Computed values

Calculations on Mo₂O₅ (space group P2₁/m, monoclinic) with r²SCAN+U yield an energy of formation of -1.93 eV/atom. Calculations on RbNbO₂ (space group P6₃/mmc, hexagonal) with HSE06 yield a net moment of 0.00 μB/atom. Calculations on LuBS₃ (space group R3̄c, rhombohedral) with PBEsol yield a density of 4.588 g/cm³, a mean distance to the nearest neighbour of 1.984 Å, a lattice constant a of 6.065 Å, a lattice constant c of 19.22 Å and a mean distance from the S site to its first shell of neighbours of 1.813 Å. With an independent-particle absorption spectrum (r²SCAN+rVV10, shifted to HSE06's gap), we obtain for ScAlNb2N4 (space group P-3m1) a birefringence at 589 nm of 0.609, a refractive index at 589 nm of 4.52 and a calculated height of the onset of absorption above the band gap of 0.09 eV. With r²SCAN, we obtain for LuBi₂O₄Cl (space group P4/mmm, tetragonal) a volume of 16.4 Å³/atom. Experimentally, LuBi2O4Cl (P4/mmm) has a volume of 16.18 Å³/atom (diffraction). Calculations on Ta4FeP (space group P4/mcc) with PBEsol yield a density of 14.64 g/cm³ and a states at Fermi level of 0.89 per eV per atom. As measured, it has a density of 14.45 g/cm³ (Nb4CoSi type, X-ray density, X-ray diffraction). Calculations on cubic Cs₂NaLaBr₆ with PBEsol yield a density of 3.99 g/cm³. In experiments on Cs2NaLaBr6 (elpasolite), the density is 3.93 g/cm³ (single crystal, Ce-doped). With PET-OMat-S (machine-learned potential), we obtain for TaMo₂ (space group P3̄m1, trigonal) an energy of formation of -0.11 eV/atom. Calculations on Sc₂GaN₃ (space group I4/mmm, tetragonal) with PET-OMAD-S (machine-learned potential) yield a bulk modulus of 204 GPa. Calculations on CsOCN (space group Ima2, orthorhombic) with HSE06 yield a calculated band gap of 5.99 eV. With r²SCAN+rVV10, we obtain for ZrTaTe6 (space group P-1) a density of 7.60 g/cm³, an energy above competing phases of 23 meV/atom, a cohesive energy of 4.23 eV/atom and a states at Fermi level of 0.24 per eV per atom. Calculations on an atomically thin sheet of 4H-SnS₂ (space group P6₃mc, hexagonal) (3-layer) with PBE+D3(BJ) yield a cleavage energy of 0.33 J/m2. With r²SCAN+rVV10, we obtain for Y2HS2 (space group P4/nmm) an energy of formation of -1.94 eV/atom. Calculations on PbH2 (space group P42/mnm) with r²SCAN yield a density of states within about 0.2 eV of the Fermi level of 0.132 states/eV per atom. Calculations on SrCd₂Si₂ (space group I4/mmm, tetragonal) with r²SCAN (remark: doubtful: it includes the strain energy of another functional's geometry) yield an energy of formation of -0.25 eV/atom. Calculations on ScAuZn₂ (space group F4̄3m, cubic) with PBEsol yield a density of 9.55 g/cm³ and a states at Fermi level of 0.41 per eV per atom. Calculations on LuBi(BO3)2 (space group P21) with r²SCAN yield a calculated band gap of 4.37 eV. With SevenNet-l3i5 (machine-learned potential), we obtain for TiNb2CN2 (space group P-6m2) (remark: without LO-TO splitting) a top optical phonon of 610 cm-1. Calculations on TaTiAl₂ (space group P4/mmm, tetragonal) (periodic 1/1 multilayer) with PET-OMat-S (machine-learned potential) yield a volume of 16.5 Å³/atom. With r²SCAN, we obtain for beta-LiAl (space group Fd-3m) (-3% uniaxial strain along [111]) (remark: doubtful) a Drude plasma energy (in the basal plane) of 2.956 eV. With r²SCAN+rVV10, we obtain for Ag2MgI4 (space group I-42m) a calculated band gap of 2.76 eV. With PET-OMAD-S (machine-learned potential), we obtain for LaRh₂Si₂ (space group I4/mmm, tetragonal) a volume of 17.1 Å³/atom. Calculations on TlMoCl₆ (space group R3, rhombohedral) with r²SCAN+U+rVV10 yield a density of 4.06 g/cm³ and an energy above competing phases of -12 meV/atom. With r²SCAN+rVV10, we obtain for Pb₄Ta₅Te₂Se₈ (space group R3m, rhombohedral) a highest plasma frequency of any direction of 4.43 eV and a mean plasma frequency within the layers of 4.43 eV. With PBEsol, we obtain for TlInS₂-III (space group P6₃/mmc, hexagonal) (remark: without LO-TO splitting) a top optical phonon of 279 cm-1. With r²SCAN, we obtain for La₃Au₄Sn₄ (space group Immm, orthorhombic) a net moment of 0.00 μB/atom. Calculations on TiTaGe₂ (space group Pmmm, orthorhombic) with PBEsol yield a density of 9.798 g/cm³, a mean distance to the nearest neighbour of 2.755 Å, a lattice constant a of 3.350 Å, a lattice constant b of 3.371 Å, a lattice constant c of 5.614 Å and a mean distance from the Ge site to its 12 nearest neighbours of 2.866 Å. Calculations on NaInTa₂S₄ (space group R3̄m, rhombohedral) with r²SCAN+rVV10, for the best-conducting or the mean polarisation (remark: above a zero of ε1 at 1.48 eV that is too damped to count) yield an energy of the lowest plasmon for the best-conducting or the mean polarisation of 20.12 eV. Calculations on B1 MgO (-1.5% equibiaxial strain in (001)) with PBE+D3(BJ) yield a volume of 9.1 Å³/atom. Measurements on unstrained MgO (Fm-3m) find a volume of 9.34 Å³/atom (diffraction). With r²SCAN, we obtain for MgNi4As2 (space group P42/mnm) a density of 7.30 g/cm³, an energy above competing phases of 11 meV/atom, a cohesive energy of 4.05 eV/atom and a states at Fermi level of 0.50 per eV per atom. Calculations on TlAgCd₂S₄ (space group I4̄, tetragonal) with HSE06 yield a calculated band gap of 1.10 eV. With r²SCAN, we obtain for Y₃AsS₂ (space group R3̄m, rhombohedral) a density of 4.91 g/cm³, an energy above competing phases of 95 meV/atom and a states at Fermi level of 0.31 per eV per atom.